Computed values

| compound | space group | system | theory | remark | result | experimental value |
|---|---|---|---|---|---|---|
| alpha-Ta2C | P-3m1 | - | LDA | - | density of states within about 0.4 eV of the Fermi energy 0.291 states/eV per atom | - |
| Ba3PBr2 | Fddd | - | r2SCAN+rVV10 | - | ρλ product along the least favorable axis 39.1 ×10⁻¹⁶ Ω m² | - |
| HgNiOsO6 | P312 | - | r2SCAN+U | - | density-of-states mass of conduction electrons 1.8 m0; 300 K effective density of conduction-band states NC 6e+19 cm⁻³; energy difference from the first conduction band to the next with the same spin 0.17 eV; hole effective mass mh* 1.5 m0; valence-band density-of-states effective mass 2.1 m0; Nv at 300 K 7.9e+19 cm⁻³ | - |
| LiAg3O2 | Ibam | electron carriers | HSE06+SOC | - | maximum power factor divided by relaxation time at 300 K 4.5 ×10¹⁰ W/(m K² s); maximum power factor divided by relaxation time at 600 K 12 ×10¹⁰ W/(m K² s); maximum power factor divided by relaxation time at 900 K 25 ×10¹⁰ W/(m K² s) | - |
| Rh5Ge3(100) surface | Pbam | terminated by 2 Rh, with Ge beneath | r2SCAN | - | surface energy σ 1.6 J m-2 | - |
| Ca8Pt2Ga | C2/m | - | r2SCAN | - | optical reflectivity R at 450 nm 52 %; optical reflectivity R at 550 nm 56 %; optical reflectivity R at 633 nm 62 %; optical reflectivity R at 650 nm 63 % | - |
| Ag2BeSiTe4 | I-4 | temperature: 300 K | r2SCAN+rVV10 | - | κL along a 1.6 W/m·K; κL,b 1.6 W/m·K; κ_lat (c axis) 1.3 W/m·K | - |
| Fm-3m SrF2(111) on R-3m RbHoSe2(11-20), fit 2 | - | - | r2SCAN+rVV10 | - | work of separation 0.517 J m-2; closest atomic contact across the interface 2.16 Å; interface dipole Δ -0.196 eV | - |
| Ti3ZnC2 | P63/mmc | - | HSE06 | - | softest optical mode frequency at q = 0 (negative if unstable) 55.45 cm⁻¹ | - |
| Al5Si | Cm | - | r2SCAN | - | first-neighbor distance r(Al–Al) 2.75 Å; NN Al–Si separation 2.75 Å | - |
| LaNiSiN | P4/nmm | - | r2SCAN | - | density of states within about 0.2 eV of the Fermi energy 0.464 states/eV per atom | - |
| LiTaO2 | P63/mmc | - | r2SCAN | without LO-TO splitting | ω_max(Γ) 694 cm⁻¹ | - |
| 3R-molybdenum(IV) selenide | R3m | - | r2SCAN+rVV10 | - | incompressibility 50 GPa | MoSe2 (2H, P63/mmc): bulk modulus = 45.7 GPa (high-pressure X-ray diffraction) |
| Y3Au4Al4 | Immm | - | r2SCAN | - | ε″ (interband, 3 eV) 9.0; ε″ (interband, 5 eV) 7.8 | - |
| Ag6Al | I4/mmm | - | r2SCAN | - | CIE L* 88; CIE a* -1; CIELAB b* 1; metric chroma C*ab 2 | - |
| YbNi5 | P6/mmm | - | r2SCAN | - | average Bader volume of Yb 14.3 Å3; average Bader volume of Ni 12.9 Å3 | - |